crystal & space group & system & observed & method & remark & result \\
\hline
BL CrCl3 (SG #12) & - & - & - & r2SCAN+rVV10 & this method failed a lab check: normal stiffness & interfacial normal stiffness 49.3 GPa/nm \\
AgNiO2 & Pnma & - & AgNiO2 (2H hexagonal, charge-ordered sqrt3 x sqrt3 cell, P6322): ordered moment 1.522 μB (for Ni, 4 K, neutron powder diffraction) & r2SCAN meta-GGA & - & maximum local moment m_max 0.77 μ_B; saturation magnetization 0.00 T; energy gain of the FM state over the most stable alternative spin configuration -8 meV per magnetic atom \\
ordered TlI0.8Cl0.2 & I4, no. 79 & - & - & r2SCAN+rVV10 & - & formation enthalpy -0.79 eV atom⁻¹ \\
amorphous Zn46In35Sn19 oxide & - & - & - & r2SCAN+rVV10 & a learned potential made the glass & amorphous limit of thermal conductivity (Cahill–Pohl) at room temperature 0.94 W m-1 K-1; glass-limit thermal conductivity from Cahill's formula for T ≫ Θ_D 1.1 W m-1 K-1; P-wave velocity V_P 5.13 km s⁻¹; shear wave velocity 2.55 km s⁻¹ \\
ordered SrTe0.5Se2.5 & P2_12_12, no. 18 & - & - & r2SCAN+rVV10 shifted to the HSE06 gap & - & theoretical blueshift of the absorption onset from the bandgap 0.44 eV; direct absorption edge (α = 10 μm⁻¹) 1.41 eV; direct absorption coefficient at 589 nm 35 per μm; maximum theoretical PV efficiency for a 0.5-micrometer-thick absorber (direct absorption only) 5.3 % \\
PtNiCuAl3 & P3m1, no. 156 & under uniaxial strain of -1.2% in the [1-100] direction & - & HSE06 hybrid DFT & - & theoretical bandgap energy 0.00 eV \\
Zr2Al4C5 & R-3m, no. 166 & - & - & r2SCAN meta-GGA & - & mean coefficient of linear thermal expansion at 100 K 2.0 10⁻⁶/K; mean coefficient of linear thermal expansion at 200 K 4.4 10⁻⁶/K; mean coefficient of linear thermal expansion at room temperature 6.0 10⁻⁶/K; mean coefficient of linear thermal expansion at 400 K 6.8 10⁻⁶/K; mean coefficient of linear thermal expansion at 500 K 7.3 10⁻⁶/K; mean coefficient of linear thermal expansion at 700 K 7.8 10⁻⁶/K \\
SrV3O8 & C2/m, no. 12 & - & - & spin-polarised G₀W₀@HSE06 (with r2SCAN+U's spin-orbit coupling added) & - & conduction band edge spin splitting (HSE06+G0W0 with SOC) 0.41 eV; onset of unoccupied d states measured from E_C (G0W0+SOC, HSE06 starting point) 0.00 eV \\
Zr5RuRh2 & Pbam & - & - & r2SCAN meta-GGA & - & mean Zr Bader volume 15.6 Å³; mean Ru Bader volume 23.4 Å³; mean Rh Bader volume 24.1 Å³ \\
RuIn3 & P4_2/mnm, no. 136 & - & - & r2SCAN meta-GGA & - & shear modulus 53.6 GPa; modulus of elasticity 135 GPa; Poisson coefficient 0.26; density 8.22 g cm⁻³; hydrostatic bulk modulus 93.6 GPa; universal anisotropy factor A_U 0.42 \\
BaSb2S4 & P2_1/c, no. 14 & - & - & r2SCAN+rVV10 & - & vibrational free energy F_vib at T = 50 K 29 meV per atom; vibrational free energy F_vib at T = 100 K 24 meV per atom; vibrational free energy F_vib at T = 200 K 2 meV per atom; vibrational free energy F_vib at T = 298 K -31 meV per atom; vibrational free energy F_vib at T = 600 K -176 meV per atom; vibrational free energy F_vib at T = 1000 K -426 meV per atom \\
Ca4GeN4 & P2_1/c, no. 14 & substitutional Sm impurity at the Ca site (SmCa), at (0.05, 0.08, 0.38), Wyckoff 4e, for the growth condition that minimizes the defect's E_f & - & r2SCAN with HSE06 band edges & - & formation energy at the VBM for charge state +1 -1.28 eV; formation energy at the VBM for charge state 0 1.16 eV \\